Simulation summary

formula, symmetry, case, observed, functional, remark, result
TaB6, P3m1, -, -, r2SCAN meta-GGA, -, energy of formation -0.14 eV/atom
La3CuGeSe7, P63, -, "a = 10.725, c = 6.133 Å (diffraction)", HSE06+D3, -, lattice constant a 10.567 Å; lattice constant c 6.041 Å
Li9SrCd3, C2/m, -, -, r2SCAN meta-GGA, -, magnetisation 0.001 T; spin polarisation at Fermi level -27 %
cubic HgZn3S4, "P-43m, no. 215", conduction electrons, -, r2SCAN+SOC, -, Seebeck coefficient at 600 K (doping 1e+18 per cm³) -355 μV/K; Seebeck coefficient at 600 K (doping 1e+19 per cm³) -172 μV/K; Seebeck coefficient at 600 K (doping 1e+20 per cm³) -54 μV/K
alpha-WB, "I4_1/amd, no. 141", -, -, vdW-DF3-opt2, -, elastic constant C33 587 GPa; elastic constant C44 225 GPa; elastic constant C66 255 GPa
NaSi2O4(OH)·H2O, Fdd2, -, -, r2SCAN meta-GGA, signs depend on the cell's orientation, piezoelectric stress coefficient (e15) 0.05 C/m²; piezoelectric stress coefficient (e24) -0.05 C/m²; piezoelectric stress coefficient (e31) -0.09 C/m²; piezoelectric stress coefficient (e32) -0.05 C/m²; piezoelectric stress coefficient (e33) -0.23 C/m²
(100) tetragonal Zr3SiO8 surface, "I-42m, no. 121", -, -, r2SCAN meta-GGA, -, surface energy 1.50 J/m2
CrB(010) on top of RuAl(110), -, -, -, r2SCAN+rVV10, -, work of separation 4.95 J/m²; shortest distance across 2.15 Å
orthorhombic CsAgFeF6, "Pnma, no. 62", -, -, r2SCAN+U, -, electron mass (along a) 11 m_e
tetragonal CsLiGa2Te2Se2, "I-4m2, no. 119", -, -, r2SCAN+rVV10, -, density 4.95 g/cm³; energy above competing phases 82 meV/atom; cohesive energy 3.25 eV/atom
rhombohedral SrPd2Ge, "R-3m, no. 166", -, -, r2SCAN meta-GGA, -, width of hyperbolic range 0.82 eV; mean interband ε2 from 800 to 2500 nm 3.4
tetragonal Fr2VCl6, "I4/mmm, no. 139", -, -, HSE06 hybrid DFT, -, sizes of the largest moments within atomic spheres (V) 0.95 μB
tetragonal double perovskite Cs2AgAuCl6, -, -, -, r2SCAN+rVV10, -, mean phonon frequency (Cs) 50 cm-1; mean phonon frequency (Ag) 101 cm-1; mean phonon frequency (Au) 111 cm-1; mean phonon frequency (Cl) 155 cm-1
tetragonal ZrRhIrSn, "I-4m2, no. 119", -, -, r2SCAN meta-GGA, -, energy of formation -0.77 eV/atom
Cs2ZnZr2F12·6H2O, P21/c, -, -, r2SCAN meta-GGA, -, quadrupole coupling size (Zn) 3.91 MHz; highest NQR line (Zn) 1.04 MHz; field gradient Vzz (Zr) 5.63 ×10²¹ V/m²; field gradient's asymmetry (Zr) 1; quadrupole coupling size (Zr) 24.0 MHz; highest NQR line (Zr) 6.34 MHz
tetragonal Sc3Ni2Zn, "P4/mmm, no. 123", -, -, r2SCAN-L, -, volume 16.6 Å³/atom